DFT results

CsBaRhF₆ (space group #216) was studied in r2SCAN, where its energy above the convex hull equals 29 meV/atom, its cohesive energy per atom equals 4.41 eV atom⁻¹ and its theoretical density equals 5.36 g/cm³.
Within r2SCAN, Rb₂BiPuO₆ (space group #225) is found to have an energy above the convex hull of 0.0 meV/atom, a cohesive energy per atom of 4.47 eV atom⁻¹, a theoretical density of 7.30 g/cm³ and a formation energy with SOC of -2.072 eV atom⁻¹.
Within r2SCAN+rVV10, C₁₆H₁₂F₁₆I₂N₂ (space group #2) is found to have an energy above the convex hull of 309 meV/atom, a cohesive energy per atom of 4.47 eV atom⁻¹, a theoretical density of 2.37 g/cm³ and a formation energy with SOC of -0.761 eV atom⁻¹.
Within r2SCAN+rVV10, RaGa2SiSe6 (space group P1) is found to have an energy above the convex hull of 0.0 meV/atom, a cohesive energy per atom of 3.93 eV atom⁻¹, a theoretical density of 5.40 g/cm³ and a formation energy with SOC of -1.052 eV atom⁻¹.
Within r2SCAN, (NH₄)₂NaRh(NO₂)₆ (space group #202) is found to have an energy above the convex hull of 185 meV/atom, a cohesive energy per atom of 3.79 eV atom⁻¹ and a theoretical density of 2.51 g/cm³.
Within r2SCAN+rVV10, TlAgPbCl4 (space group P21/m) is found to have an energy above the convex hull of 71 meV/atom, a cohesive energy per atom of 3.09 eV atom⁻¹, a theoretical density of 5.78 g/cm³ and a formation energy with SOC of -1.034 eV atom⁻¹.
Hg₂As₂O₇ (space group #2) was studied in r2SCAN, where its energy above the convex hull equals 27 meV/atom, its cohesive energy per atom equals 3.41 eV atom⁻¹, its theoretical density equals 7.02 g/cm³ and its formation energy with SOC equals -0.989 eV atom⁻¹.
Within r2SCAN+rVV10, Ba₄AsSe₂ (space group #63) is found to have an energy above the convex hull of 70 meV/atom, a cohesive energy per atom of 4.27 eV atom⁻¹ and a theoretical density of 4.78 g/cm³.
Zn₃MnS₄ (space group #215) was studied in r2SCAN, where its energy above the convex hull equals 17 meV/atom, its cohesive energy per atom equals 3.43 eV atom⁻¹ and its theoretical density equals 3.91 g/cm³.
Na₃Ca₂ReO₆ (space group #12) was studied in r2SCAN, where its energy above the convex hull equals 45 meV/atom, its cohesive energy per atom equals 4.95 eV atom⁻¹, its theoretical density equals 4.74 g/cm³ and its formation energy with SOC equals -2.278 eV atom⁻¹.
Within r2SCAN, NaCeSiS₄ (space group #11) is found to have an energy above the convex hull of 0.0 meV/atom, a cohesive energy per atom of 4.65 eV atom⁻¹ and a theoretical density of 3.20 g/cm³.
Within r2SCAN, spinel manganese thiochromite is found to have an energy above the convex hull of 0.0 meV/atom, a cohesive energy per atom of 4.25 eV atom⁻¹ and a theoretical density of 3.70 g/cm³.
Within r2SCAN+rVV10, RbAgPo (space group #194) is found to have an energy above the convex hull of 2 meV/atom, a cohesive energy per atom of 2.75 eV atom⁻¹, a theoretical density of 6.25 g/cm³ and a formation energy with SOC of -0.537 eV atom⁻¹.
K₂Sb(CO₃)(PO₄) (space group #11) was studied in r2SCAN, where its energy above the convex hull equals 0.0 meV/atom, its cohesive energy per atom equals 4.92 eV atom⁻¹, its theoretical density equals 2.85 g/cm³ and its formation energy with SOC equals -1.988 eV atom⁻¹.
Within r2SCAN, SrCrOsO₆ (space group #149) is found to have an energy above the convex hull of 66 meV/atom, a cohesive energy per atom of 5.39 eV atom⁻¹, a theoretical density of 5.87 g/cm³ and a formation energy with SOC of -2.010 eV atom⁻¹.
PbZrSiO₅ (space group #15) was studied in r2SCAN, where its energy above the convex hull equals 37 meV/atom, its cohesive energy per atom equals 6.27 eV atom⁻¹, its theoretical density equals 6.12 g/cm³ and its formation energy with SOC equals -2.805 eV atom⁻¹.
C₁₇H₁₉IrOS (space group #2) was studied in r2SCAN+rVV10, where its energy above the convex hull equals 151 meV/atom, its cohesive energy per atom equals 4.94 eV atom⁻¹, its theoretical density equals 2.12 g/cm³ and its formation energy with SOC equals -0.092 eV atom⁻¹.
Zn₃Co₃(AsO₄)₄ (space group #14) was studied in r2SCAN+U, where its energy above the convex hull equals 37 meV/atom and its theoretical density equals 4.81 g/cm³.
Within r2SCAN+rVV10, KGaAl2I8 (space group P-3) is found to have an energy above the convex hull of 30 meV/atom, a cohesive energy per atom of 2.76 eV atom⁻¹, a theoretical density of 3.93 g/cm³ and a formation energy with SOC of -0.818 eV atom⁻¹.
Ti3SIBr6 (space group P3m1) was studied in r2SCAN+U+rVV10, where its energy above the convex hull equals 24 meV/atom, its theoretical density equals 4.22 g/cm³ and its formation energy with SOC equals -1.353 eV atom⁻¹.
Within r2SCAN+rVV10, cubic potassium hexabromostannate(IV) is found to have an energy above the convex hull of 16 meV/atom, a cohesive energy per atom of 2.92 eV atom⁻¹, a theoretical density of 3.89 g/cm³ and a formation energy with SOC of -1.343 eV atom⁻¹. When K2SnBr6 (P21/c) is measured, the formation enthalpy is -1214 kJ/mol (at 298 K, by solution calorimetry). When K2SnBr6 (phase not stated) is measured, the density is 3.783 g/cm³.
CsNaSe₃ (space group #36) was studied in r2SCAN+rVV10, where its energy above the convex hull equals 25 meV/atom, its cohesive energy per atom equals 2.89 eV atom⁻¹ and its theoretical density equals 4.20 g/cm³.
LaAlTe₃ (space group #62) was studied in r2SCAN+rVV10, where its energy above the convex hull equals 78 meV/atom, its cohesive energy per atom equals 4.22 eV atom⁻¹, its theoretical density equals 6.08 g/cm³ and its formation energy with SOC equals -1.120 eV atom⁻¹.
LuZn3GaO6 (space group R3m) was studied in r2SCAN, where its energy above the convex hull equals 33 meV/atom, its cohesive energy per atom equals 4.83 eV atom⁻¹ and its theoretical density equals 6.78 g/cm³.
Within r2SCAN+rVV10, SrAg₂(CO₃)₂ (space group #147) is found to have an energy above the convex hull of 102 meV/atom, a cohesive energy per atom of 5.23 eV atom⁻¹ and a theoretical density of 4.61 g/cm³.
ordered Ba₀.₂Ca₀.₈Se (space group #12) was studied in r2SCAN+rVV10, where its energy above the convex hull equals 38 meV/atom, its cohesive energy per atom equals 4.77 eV atom⁻¹ and its theoretical density equals 4.14 g/cm³.
Within r2SCAN+rVV10, Na₂TlAgCl₆ (space group #146) is found to have an energy above the convex hull of 0.0 meV/atom, a cohesive energy per atom of 2.94 eV atom⁻¹, a theoretical density of 3.86 g/cm³ and a formation energy with SOC of -1.361 eV atom⁻¹.
Within r2SCAN, SrPdPuO₆ (space group #163) is found to have an energy above the convex hull of 69 meV/atom, a cohesive energy per atom of 5.00 eV atom⁻¹, a theoretical density of 6.62 g/cm³ and a formation energy with SOC of -2.154 eV atom⁻¹.
Within r2SCAN, Cs2YbFe(CN)6 (space group Fm-3m) is found to have an energy above the convex hull of 0.0 meV/atom, a cohesive energy per atom of 5.61 eV atom⁻¹, a theoretical density of 3.41 g/cm³ and a formation energy with SOC of -0.449 eV atom⁻¹.
Rb2VBr6 (space group Immm) was studied in r2SCAN+U+rVV10, where its energy above the convex hull equals 3 meV/atom and its theoretical density equals 4.22 g/cm³.
Rb₂Ca(SeO₃)₂ (space group #166) was studied in r2SCAN, where its energy above the convex hull equals 0.0 meV/atom, its cohesive energy per atom equals 4.15 eV atom⁻¹ and its theoretical density equals 3.98 g/cm³.
Within r2SCAN+rVV10, Rb₅CoO₂Se (space group #123) is found to have an energy above the convex hull of 0.0 meV/atom, a cohesive energy per atom of 3.18 eV atom⁻¹ and a theoretical density of 3.60 g/cm³.